Calculated properties

Compound  Space group  Case  Functional  Remark  Result  experiment
TiW3  No. 225  tungsten vacancy (V_{W}) diffusion, path: the easiest  r2SCAN on a learned potential's paths  -  migration barrier 2.68 eV  -
Mn5Si3-type Y5Si3  -  gadolinium atom occupying an yttrium lattice site (15-fold site), 1 of 20 replaced  PBEsol  -  lattice constant a 8.378 Å; lattice constant c 6.291 Å; mean distance from the doped site to its 15 nearest neighbours 3.474 Å; change in volume per atom 0.145 %  -
La4BiTe2Se  No. 10  -  r2SCAN+rVV10  -  elastic constant (C11) 103 GPa; elastic constant (C12) 32.4 GPa; elastic constant (C13) 49.7 GPa; elastic constant (C22) 102 GPa; elastic constant (C23) 49.8 GPa; elastic constant (C33) 83.1 GPa  -
CaMg2Zn9  No. 166  -  r2SCAN  -  states at the Fermi level per eV per atom of its element (Ca 3d) 0.46; states at the Fermi level per eV per atom of its element (Zn 3d) 0.007  -
TiSiC2  No. 160  -  rSCAN  -  theoretical band gap 1.5 eV  -
Ag2PdCl5  No. 63  -  r2SCAN+rVV10  -  electrons per atom (filled shells, Ag 4d) 9.9; band centre from the Fermi level (filled shells, Ag 4d) -2.33 eV; electrons per atom (filled shells, Pd 4d) 8.5; band centre from the Fermi level (filled shells, Pd 4d) -3.42 eV; electrons per atom (filled shells, Cl 3p) 5.4; band centre from the Fermi level (filled shells, Cl 3p) -3.30 eV  -
Ba2MgIn3Sn4  P-4m2  -  r2SCAN  -  mean interband ε2 from 800 to 2500 nm 21  -
BaCa3Te4  P63/mmc  at 300 K  r2SCAN+rVV10  -  frequency below which heat is carried (50%) 50 cm-1; frequency below which heat is carried (90%) 93 cm-1  -
cubic tantalum nitride (100)/hexagonal cadmium sulfide (11-20) interface  -  -  r2SCAN+rVV10  this method failed a lab check: work of separation  work of separation 1.02 J/m²  -
Ni3Zn2Al8  Cmmm  -  r2SCAN  -  states at the Fermi level per eV per atom of its element (Ni 3d) 0.34; states at the Fermi level per eV per atom of its element (Zn 3d) 0.010; states at the Fermi level per eV per atom of its element (Al 3p) 0.25  -
BaPd2SbP  No. 139  -  r2SCAN  -  permittivity at 633 nm (ε1) 0.76; permittivity at 633 nm (ε2) 10  -
MgRh6B5  No. 12  -  r2SCAN  -  states at the Fermi level 0.22 per eV per atom  -
ordered Mg0.75Zn0.25Rh  No. 166  -  r2SCAN  -  interband ε2 (3 eV) 10; interband ε2 (5 eV) 6.2  -
lithium orthogermanate (Li4GeO4)  No. 63  -  r2SCAN  -  static permittivity 7  static permittivity 6.99 (powder, Hakki-Coleman microwave resonator)
Tl2CeBr2Cl4  C2/m  -  r2SCAN+rVV10  -  electrons per atom (filled shells, Br 4p) 5.2; band centre from the valence band top (filled shells, Br 4p) -1.00 eV; electrons per atom (filled shells, Cl 3p) 5.3; band centre from the valence band top (filled shells, Cl 3p) -1.62 eV  -
Li2GeSiSe4  No. 31  -  HSE06  -  theoretical least direct gap 2.34 eV; theoretical band gap with spin-orbit coupling 1.97 eV  -
TiNi15Si4  No. 123  -  r2SCAN  -  width of hyperbolic range 0.00 eV; mean interband ε2 from 800 to 2500 nm 54  -
Pd2CuIn3  No. 123  -  r2SCAN  -  plasma frequency 6.71 eV; rms Fermi velocity 10.0 ×10⁵ m/s; resistivity times mean free path 11.7 ×10⁻¹⁶ Ω m²; lowest plasma frequency 5.59 eV; highest plasma frequency 7.20 eV; resistivity times mean free path along best axis 10.5 ×10⁻¹⁶ Ω m²  -
La2Y3ScTe6  C2/m  -  r2SCAN+rVV10  -  elastic constant (C44) 70.8 GPa; elastic constant (C55) 19.1 GPa; elastic constant (C66) 14.5 GPa; elastic constant (C15) 23.7 GPa; elastic constant (C25) -12.3 GPa; elastic constant (C35) -10.8 GPa  -
Ca3CoNb2O9  P-3m1  -  PBEsol+SOC  -  density of states within about 0.4 eV of the Fermi level 0.235 states/eV per atom; largest spin moment on one atom 2.574 μB; largest orbital moment on one atom, in size 0.169 μB  -
MgHg2CdSe4  No. 121  -  DD-r2SCANH with spin-orbit coupling  -  theoretical band gap 1.2 eV  -
La2AuAg3  No. 25  under 1 GPa pressure  PET-OMat-S (machine-learned potential)  -  lowest optical phonon at the zone centre (negative if imaginary) 50.64 cm⁻¹  -
ZnSc6S5  No. 12  -  r2SCAN  metallic, and in good metals electrons carry most of the heat  bulk over shear modulus 1.55; longitudinal sound speed 6.84 km/s; transverse sound speed 4.03 km/s; mean sound speed 4.47 km/s; Debye temperature 507 K; minimum lattice thermal conductivity 1.2 W/(m K)  -
Ta2ZnC  P63/mmc  -  r2SCAN  -  theoretical band gap 0.0 eV  -